BeCdO2 (I-42d), (1 1 0) facet, thickness t = 4.9 Å by TASK -> surface ionization potential 5.56 eV
BaSrPtAu (P3m1) by r2SCAN -> colour parameter L* 67, CIE 1976 a* coordinate 5, CIELAB yellow-blue coordinate b* 17, C* (CIELAB color) 18
rhombohedral ZnIn2S4 by r2SCAN+rVV10 shifted to the HSE06 gap -> n(0) 2.57, electronic dielectric constant 6.60, n(589 nm) 2.80, long-wavelength birefringence 0.182, birefringence (λ = 589 nm) 0.437, lowest photon energy with direct absorption coefficient α_dir ≥ 1 μm⁻¹ 1.71 eV [experiment: refractive index 2.5 (single crystal, at 480 nm, interference fringes at 10 micrometre wavelength); ZnIn2S4 (phase not stated): electronic permittivity 6 (in the basal plane, 300 K, uniaxial (non-spinel) modification, infrared)]
GaS2 (P-1), electrons by r2SCAN + spin-orbit coupling -> thermoelectric power at room temperature and a carrier density of 1e+18 cm⁻³ -433 μV K⁻¹, thermoelectric power at room temperature and a carrier density of 1e+19 cm⁻³ -243 μV K⁻¹, thermoelectric power at room temperature and a carrier density of 1e+20 cm⁻³ -107 μV K⁻¹, thermoelectric power at room temperature and a carrier density of 1e+21 cm⁻³ -38 μV K⁻¹
Ba3In2Sn2 (Immm) by r2SCAN -> orbital-resolved DOS at EF for Ba 5d (eV⁻¹ per Ba atom) 0.46, orbital-resolved DOS at EF for In 5s (eV⁻¹ per In atom) 0.043, orbital-resolved DOS at EF for In 5p (eV⁻¹ per In atom) 0.27, orbital-resolved DOS at EF for Sn 5s (eV⁻¹ per Sn atom) 0.005, orbital-resolved DOS at EF for Sn 5p (eV⁻¹ per Sn atom) 0.18
fergusonite-type EuTaO4 by mBEEF -> largest atomic spin magnetic moment 6.055 μ_B
NbSe2IBr (P-1), S substituting for I, 1 in 6 by rVV10 -> net spin magnetisation per cell 1 μ_B, largest atomic spin magnetic moment 0.388 μ_B
kappa-phase Zr9Mo4O3, absolute temperature 300 K by r2SCAN (remark: metallic, and in good metals electrons carry most of the heat; the lattice part leaves out scattering by electrons, so may be too high) -> intragranular κ_lat along the a axis (grain size 100 nm) 4.9 W/(m·K), lattice thermal conductivity along the b axis within a single 100 nm grain 4.9 W/(m·K), phonon thermal conductivity in the c direction inside one 100 nm grain 6.8 W/(m·K)
Ba2HgBi2 (Cmc21) by r2SCAN+rVV10 -> NN Hg–Bi separation 3.00 angstrom, NN Ba–Bi separation 3.44 angstrom
ordered Hf2BiSb0.5As0.5 (P-3m1) by r2SCAN -> DOS at EF with SOC 0.27 per eV per atom
ThCd2Sn (P4/mmm) by r2SCAN -> plasma frequency ωp 5.10 eV, rms Fermi velocity ⟨v_F²⟩^(1/2) 7.18 ×10⁵ m/s, ρ0λ product 14.3 ×10⁻¹⁶ Ω m², lowest free-carrier plasma energy 4.88 eV, max. plasma freq. 5.21 eV, ρλ product along the best axis 13.4 ×10⁻¹⁶ Ω m²
Ca3CuAl3Sn2 (P-62m) by r2SCAN -> single-crystal elastic constant C11 102 GPa, single-crystal elastic constant C12 36.8 GPa, single-crystal elastic constant C13 29.8 GPa, single-crystal elastic constant C33 116 GPa, single-crystal elastic constant C44 54.6 GPa
HfPd6Zn (P4/mmm) by r2SCAN -> modulus of rigidity 57.2 GPa, E 155 GPa, transverse contraction ratio 0.36, calculated density 12 g/cm³, inverse volume compressibility 180 GPa, universal anisotropy factor AU 2.0
Au4Zn3Al (I4/mmm) by r2SCAN -> orbital-resolved DOS at EF for Au 5d (eV⁻¹ per Au atom) 0.053, orbital-resolved DOS at EF for Zn 3d (eV⁻¹ per Zn atom) 0.005, orbital-resolved DOS at EF for Al 3p (eV⁻¹ per Al atom) 0.28
Tl2SrTe2 (P-3m1) by HSE06 -> p-type Fermi surface complexity factor calculated with the HSE06 hybrid functional 0.9, HSE06 hole effective mass along the lightest direction 0.30 m₀, HSE06-calculated hole mass mh along the highest-mass direction 0.51 m₀, smallest HSE06 direct gap between the top two valence bands near the band edge 0.55 eV, assured HSE06 complexity factor for holes 0.9, assured hole density-of-states effective mass (HSE06) 0.33 m₀
VAu (P4/nmm), on the lattice of TiAu by AM05 -> density of states N(E) averaged over approximately EF ± 0.2 eV 1.102 states/eV per atom, spin polarisation near the Fermi level 16.20 %, largest atomic spin magnetic moment 0.591 μ_B
ScMg3Ag2 (Pmc21) by r2SCAN -> hyperbolic bandwidth 0.00 eV, average interband dielectric loss factor ε″ over the 800–2500 nm band 52
CaMg2CrN4 (Pmn21) by HSE06 -> electronic dielectric constant 5.09, refractive index (RI) 2.26, birefringence 0.049, reflectivity below the band gap 0.149, electronic polarisability 14.4 Å³ per formula unit
CaPd4In2Ga (R-3m) by r2SCAN -> interband ε2 at 3 eV 8.4, interband ε2 at 5 eV 5.8
SmOBr (P4/nmm) by r2SCAN+rVV10 shifted to the HSE06 gap (remark: 4f levels left out) -> lowest photon energy with direct absorption coefficient α_dir ≥ 1 μm⁻¹ 6.18 eV, computed absorption edge offset above Eg 0.59 eV, lowest photon energy with direct absorption coefficient α_dir ≥ 10 μm⁻¹ 6.33 eV, direct optical absorption coefficient α at λ = 589 nm 0.00 per μm, ideal PCE at 0.5 μm absorber thickness (direct transitions only) 0.0 %
Re(0001) deposited on Pd7Se2(100) by r2SCAN+rVV10 -> interface separation energy 3.36 J m-2, shortest interatomic distance across the interface 2.61 angstrom, junction contact potential 0.06 eV
Re3Se4Cl (P-1) by r2SCAN+rVV10 -> hole effective mass at 22° from [1−1−1] 0.59 m₀, [101] hole mass 1.2 m₀, mh* (24° from b*) 1.9 m₀
ThCr2Si2-type GdIr2Si2 by r2SCAN -> net spin moment 0.00 Bohr magnetons per atom
amorphous 78.6Ta2O5–21.4ZrO2 (mol%) by r2SCAN+rVV10 (remark: a learned potential made the glass) -> mass density (ρ) 7.349 g/cm³, E 95.2 GPa, average cation coordination number 5.72, average bond distance 1.977 angstrom, formation energy relative to the pure elements -3.08 eV per atom